DFT results

With LDA, we obtain for Fe4 Li1 P4 U1 (space group Cmmm) a density of states within about 0.4 eV of the Fermi level of 0.918 states/eV per atom.
With r2SCAN+rVV10, we obtain for C5H8IN3 (space group P21/c) an electrons per atom (filled shells, I 5p) of 5.7 and a band centre from the valence band top (filled shells, I 5p) of -0.48 eV.
With GGA-PBEsol, we obtain for Ag1 Cu1 (space group P-6m2) a lowest optical phonon at the zone centre (negative if imaginary) of 95.28 cm⁻¹, a resistivity from phonons at 300 K (in the basal plane) of 3.377 μΩ cm, a resistivity from phonons at 300 K (along c) of 3.283 μΩ cm, an electron-phonon coupling constant λ of 0.217 and an electrons' mean free path at 300 K of 24.50 nm.
With r2SCAN+rVV10, we obtain for the (100) facet of ordered GaSb0.25As0.75 (space group P-43m) (top layer half a layer of As, then 2 Ga) a tensile surface stress averaged over directions of 1.0 N/m.
Calculations on F3 Hg1 Na1 (space group P213) with r²SCAN yield a distance to the next valence band of 0.00 eV.
With r2SCAN+rVV10 with HSE06 band edges, we obtain for nickel(111) on top of sodium oxide (110) (antifluorite structure) an electron barrier of 0.95 eV.
With r²SCAN, we obtain for NaAlUO5 (space group C2/c) a nearest neighbours (Al–O) of 1.76 Å, a nearest neighbours (U–O) of 2.05 Å and a nearest neighbours (Na–O) of 2.32 Å.
Calculations on AgSCN (silver thiocyanate) (space group R3m) with HSE yield a calculated least direct gap of 3.74 eV, a calculated band gap with spin-orbit coupling of 3.34 eV, a density of 2.91 g/cm³ and an energy above competing phases of 278 meV/atom. Experiment gives AgSCN (C2/c) a band gap of 3.4 eV (powder, nanostructure, diffuse reflectance). Experiment gives AgSCN (C2/c) a density of 4 g/cm³.
With r²SCAN, we obtain for Co4 Fe1 Pt8 (space group C2/m) (8 GPa) a spin polarisation near the Fermi level of -42.25 % and a largest spin moment on one atom of 3.383 μB.
With r2SCAN+rVV10, we obtain for In1 Li1 Ni1 Rh1 (space group F-43m) a density of states within about 0.2 eV of the Fermi level of 0.382 states/eV per atom and a mean Fermi velocity of 5.546 10⁵ m/s.
Calculations on CoAsS (cobalt sulfarsenide) (space group P213) with r²SCAN yield an electronic permittivity of 18.8, an ionic permittivity of 4.11, a refractive index of 4.34, a birefringence of 0.000, a reflectance below the gap of 0.391 and an electronic polarisability of 8.78 Å³ per formula unit.
Calculations on Al2 In1 N6 Y3 (space group C2/m) (constrained to the Y3Sc2InN6 lattice) with HSE yield a calculated band gap of 2.13 eV.
With GGA-PBEsol, we obtain for Au1 Ir2 Y3 (space group P4/mmm) a resistivity from phonons at 300 K (in the basal plane) of 13.27 μΩ cm, a resistivity from phonons at 300 K (along c) of 14.27 μΩ cm and an electrons' mean free path at 300 K of 10.72 nm.
With r2SCAN+rVV10, we obtain for Ba1 Bi2 Ga1 (space group C2/c) a plasma frequency of 3.31 eV, a rms Fermi velocity of 5.72 ×10⁵ m/s, a resistivity times mean free path of 27.3 ×10⁻¹⁶ Ω m², a lowest plasma frequency of 2.33 eV, a highest plasma frequency of 4.39 eV and a resistivity times mean free path along best axis of 16.7 ×10⁻¹⁶ Ω m².
With r²SCAN, we obtain for ScRh2Sb2 (space group Pmmn) an interband ε2 (3 eV) of 12 and an interband ε2 (5 eV) of 12.
Calculations on C15H8ClNO2 (space group P-1) with r2SCAN+rVV10 shifted to the HSE06 gap yield a refractive index at long wavelengths of 1.96, an electronic permittivity of 3.83, a refractive index at 589 nm of 2.07, a birefringence at long wavelengths of 0.732, a birefringence at 589 nm of 0.892 and a Abbe number of 9.9.
With HSE, we obtain for Bi1 Ca1 F6 Na1 (space group P3) a calculated least direct gap of 6.98 eV, a calculated band gap with spin-orbit coupling of 5.36 eV and a calculated least direct gap with spin-orbit coupling of 5.78 eV.
Calculations on K2 Nb1 O4 Ta1 (space group Pmma) with r2SCAN+rVV10 yield a density of 6.93 g/cm³, an energy above competing phases of 93 meV/atom and a cohesive energy of 5.93 eV/atom.
Calculations on TiAg2Pt (space group P4/mmm) with r²SCAN yield a density of states within about 0.2 eV of the Fermi level of 0.694 states/eV per atom, a mean Fermi velocity of 4.021 10⁵ m/s, a spin polarisation near the Fermi level of 38.27 % and a largest spin moment on one atom of 0.904 μB.
With HSE06+SOC, we obtain for O1 Sb2 Te2 (space group C2/m) a undoped conductivity over relaxation time (300 K) of 0.0070 ×10¹⁸ per Ω m s, a undoped conductivity over relaxation time (600 K) of 0.56 ×10¹⁸ per Ω m s and a undoped conductivity over relaxation time (900 K) of 2.8 ×10¹⁸ per Ω m s.
With r2SCAN+rVV10, we obtain for Ac1 Hf1 S6 U1 (space group P-31c) a field gradient Vzz (S) of 1.56 ×10²¹ V/m², a field gradient's asymmetry (S) of 0.51, a quadrupole coupling size (S) of 2.61 MHz and a highest NQR line (S) of 1.36 MHz.
With r2SCAN+rVV10, we obtain for nickel monoaluminide (110) [Pm-3m]/calcium iodide (0001) [P-3m1] a shortest distance across of 3.83 Å and an interface dipole of 0.376 eV.
With r2SCAN+rVV10, we obtain for ordered SiTe0.5Se1.5 (space group Cm) an energy above hull of 31 meV/atom, a cohesive energy of 3.74 eV/atom, a density of 3.88 g/cm³ and a formation energy with spin-orbit coupling of -0.365 eV/atom.
Calculations on La2 Se7 U2 (space group Imm2) with r2SCAN+rVV10 yield an energy above hull of 42 meV/atom, a cohesive energy of 5.48 eV/atom, a density of 7.58 g/cm³ and a formation energy with spin-orbit coupling of -1.897 eV/atom.
Calculations on Al1 Tb3 (space group Pm-3m) with r²SCAN (remark: 4f moments left out; the magnetic order is undecided) yield a largest atomic moment of 0.16 μB, a magnetisation of 0.08 T, a size of the spin polarisation at Fermi level of 5 % and a lead of parallel spins over the best other order of 2 meV per magnetic atom.
With DD-r2SCANH, we obtain for As1 S3 Zn1 (space group C2/m) ((001) biaxial strain, ε∥ = +1.5%, ε⊥ = 0) a calculated band gap of 2.88 eV.
With MS1, we obtain for In2Al2NAs3 (space group Pmm2) a density of states within about 0.2 eV of the Fermi level of 0.025 states/eV per atom.
With PET-MAD-S 1.6 (machine-learned potential), we obtain for Sn2Ge9Si (space group P3m1) a lowest optical phonon at the zone centre (negative if imaginary) of 31.49 cm⁻¹.
With r2SCAN+rVV10, we obtain for the 1T-TaSe2/ML gallium(II) sulfide junction a unrelaxed work of separation of 0.261 J/m², a spacing of 3.331 Å and a work function of the contact of 4.843 eV.
With r²SCAN, we obtain for the (001) facet of Co2 In1 Tb1 (space group Pmma) (top layer In, then Tb) a work function of 3.99 eV.
With EV93, we obtain for Mg1 Pb2 Se3 (space group Immm) (ε_biax = +1% in the (001) plane) (remark: doubtful) a mean electron effective mass of 0.24 electron masses.
With r2SCAN+rVV10, we obtain for CsTi5Te8 (space group C2/m) a magnetisation of 0.091 T and a spin polarisation at Fermi level of 87 %.